When Gd3Ag3GeSi2 (P-62m, No. 189) is calculated with r²SCAN, the energy above the convex hull is 0.0 meV per atom, the cohesive energy of the solid is 4.38 eV per atom, the N(EF) is 0.10 per eV per atom, the unrenormalised electronic heat capacity coefficient is 2.07 mJ/(mol K²) and the calculated density is 8.24 g/cm³.
When Ti2Te (Pnnm, No. 58) is calculated with r²SCAN, the energy above the convex hull is 68 meV per atom, the cohesive energy of the solid is 4.40 eV per atom, the N(EF) is 0.64 per eV per atom, the unrenormalised electronic heat capacity coefficient is 4.53 mJ/(mol K²), the calculated density is 6.41 g/cm³ and the SOC-corrected formation energy is -0.516 eV per atom.
When TiZn2Al (P4/mmm) is calculated with r²SCAN, the energy above the convex hull is 0.0 meV per atom, the cohesive energy of the solid is 3.16 eV per atom, the N(EF) is 0.35 per eV per atom, the unrenormalised electronic heat capacity coefficient is 3.32 mJ/(mol K²) and the calculated density is 5.79 g/cm³.
When ZnV2Se4 (I41/amd, No. 141) is calculated with r²SCAN, the energy above the convex hull is 45 meV per atom, the cohesive energy of the solid is 3.90 eV per atom, the N(EF) is 0.26 per eV per atom, the unrenormalised electronic heat capacity coefficient is 4.20 mJ/(mol K²) and the calculated density is 5.43 g/cm³.
When NiPtGa2 (C2/m, No. 12) is calculated with r²SCAN, the energy above the convex hull is 110 meV per atom, the cohesive energy of the solid is 4.45 eV per atom, the N(EF) is 0.40 per eV per atom, the unrenormalised electronic heat capacity coefficient is 3.80 mJ/(mol K²), the calculated density is 11.02 g/cm³ and the SOC-corrected formation energy is -0.429 eV per atom.
When Fe5Rh (Cmmm, No. 65) is calculated with r²SCAN, the energy above the convex hull is 8 meV per atom, the cohesive energy of the solid is 4.90 eV per atom, the N(EF) is 0.48 per eV per atom, the unrenormalised electronic heat capacity coefficient is 6.78 mJ/(mol K²) and the calculated density is 8.59 g/cm³.
We ran r²SCAN on HfNbCN (R3m, No. 160) and found that its energy above the convex hull is 51 meV per atom, its cohesive energy of the solid is 7.54 eV per atom, its N(EF) is 0.33 per eV per atom, its unrenormalised electronic heat capacity coefficient is 3.16 mJ/(mol K²), its calculated density is 10.72 g/cm³ and its SOC-corrected formation energy is -1.238 eV per atom.
When MgPt6Sb (Fm-3m) is calculated with r²SCAN, the energy above the convex hull is 42 meV per atom, the cohesive energy of the solid is 5.22 eV per atom, the N(EF) is 0.62 per eV per atom, the unrenormalised electronic heat capacity coefficient is 11.76 mJ/(mol K²), the calculated density is 17.25 g/cm³ and the SOC-corrected formation energy is -0.394 eV per atom.
We ran PBEsol+DMFT on RhPd4Zn5 (P4/mmm) (+1% uniaxial strain along [001]) and found that its linear specific heat coefficient γ is 6.67 mJ/(mol K²).
We ran PBEsol+DMFT on Rh3PdGa2 (P-3m1) and found that its linear specific heat coefficient γ is 11.214 mJ/(mol K²).
We ran PET-OMAD-S (machine-learned potential) on SrAg2Se2 (P-3m1) and found that its entropy at 298.15 K is 231.40 J/(mol K).
When Cs3PaU2Te6 (C2/m, No. 12) is calculated with r2SCAN+rVV10, the cohesive energy of the solid is 4.24 eV per atom, the N(EF) is 0.29 per eV per atom, the unrenormalised electronic heat capacity coefficient is 8.3 mJ/(mol K²), the calculated density is 6.47 g/cm³ and the SOC-corrected formation energy is -1.198 eV per atom.
When Mg2VPd8 (C2/m, No. 12) is calculated with r²SCAN, the energy above the convex hull is 48 meV per atom, the cohesive energy of the solid is 4.12 eV per atom, the N(EF) is 0.55 per eV per atom, the unrenormalised electronic heat capacity coefficient is 14.3 mJ/(mol K²) and the calculated density is 9.52 g/cm³.
We ran r²SCAN on Sc5O7 (C2/m, No. 12) and found that its energy above the convex hull is 57 meV per atom, its cohesive energy of the solid is 7.03 eV per atom, its N(EF) is 0.12 per eV per atom, its unrenormalised electronic heat capacity coefficient is 3.4 mJ/(mol K²) and its calculated density is 4.27 g/cm³.
We ran PBEsol+DMFT on ScV2N2 (Immm) and found that its linear specific heat coefficient γ is 7.100 mJ/(mol K²).
When Pd3In (Pm-3m, No. 221) is calculated with PBEsol+DMFT, the linear specific heat coefficient γ is 4.700 mJ/(mol K²).
When the (110) face of Nb5Mo4Co (P4/mmm, No. 123) (4.5-Å-thick slab) is calculated with PBEsol+DMFT, the linear specific heat coefficient γ is 31.10 mJ/(mol K²).
When BaMgAl2Si (Imm2) is calculated with r²SCAN, the energy above the convex hull is 48 meV per atom, the cohesive energy of the solid is 3.41 eV per atom, the N(EF) is 0.23 per eV per atom, the unrenormalised electronic heat capacity coefficient is 2.75 mJ/(mol K²) and the calculated density is 3.42 g/cm³.
We ran r²SCAN on CuAu5 (P-62m, No. 189) and found that its energy above the convex hull is 31 meV per atom, its cohesive energy of the solid is 3.49 eV per atom, its N(EF) is 0.29 per eV per atom, its unrenormalised electronic heat capacity coefficient is 4.08 mJ/(mol K²), its calculated density is 17.38 g/cm³ and its SOC-corrected formation energy is 0.003 eV per atom.
We ran r²SCAN on ZrPd6Si4 (P-6m2) and found that its energy above the convex hull is 33 meV per atom, its cohesive energy of the solid is 5.17 eV per atom, its N(EF) is 0.47 per eV per atom, its unrenormalised electronic heat capacity coefficient is 12.2 mJ/(mol K²) and its calculated density is 8.52 g/cm³.
We ran PBEsol+DMFT on NbVAg8 (Cmmm, No. 65) and found that its linear specific heat coefficient γ is 23.25 mJ/(mol K²).
When ZnO is calculated with harmonic phonons in HSE06 (as a correction to r2SCAN's), the HSE06 vibrational entropy S_vib at 298 K is 43.0 J/(mol K), the harmonic vibrational specific heat Cv at T = 298 K calculated with HSE06 is 39.8 J/(mol K), the upper edge divided by lower edge of the lowest-frequency gap in the HSE06 phonon spectrum (set to 1 without a gap) is 1.37, the ω_max(Γ) (HSE06, no LO-TO splitting) is 550 cm⁻¹, the HSE06 imaginary soft-mode frequency (most negative value, 0 if none) is 0 cm⁻¹ and the lowest HSE06 optical phonon frequency at Γ (negative if imaginary) is 99 cm⁻¹. Measurements on it find a standard entropy of 43.64 J/(mol K) (zincite, 298 K), a heat capacity of 40.2 J/(mol K) (hexagonal, single crystal) and a highest zone-centre phonon of 551.7 cm⁻¹ (single crystal, 10 K, inelastic neutron scattering).
We ran r²SCAN on SrAg2Ga3 (Cmcm) and found that its energy above the convex hull is 85 meV per atom, its cohesive energy of the solid is 2.95 eV per atom, its N(EF) is 0.21 per eV per atom, its unrenormalised electronic heat capacity coefficient is 3.00 mJ/(mol K²) and its calculated density is 6.77 g/cm³.
We ran PET-OMAD-S (machine-learned potential) on SnSi3 (P-6m2, No. 187) and found that its entropy at 298.15 K is 105.60 J/(mol K).